First-principles data

| crystal | space group | theory | remark | calculated smallest direct gap [eV] | lab value |
|---|---|---|---|---|---|
| SmF3 | Pnma | hybrid DFT (HSE06) | 4f levels left out | 10.19 | - |
| BaLaCuSe3 | Pnma | hybrid DFT (HSE06) | - | 1.94 | - |
| KH3Se2O6 | Pbcn | BLYP | - | 4.62 | optical gap 4.88 eV (single crystal, 293 K, optical absorption edge) |
| α-BaCu2Se2 | - | hybrid DFT (HSE06) | - | 1.73 | band gap 1.8 eV (powder, 295 K, diffuse reflectance) |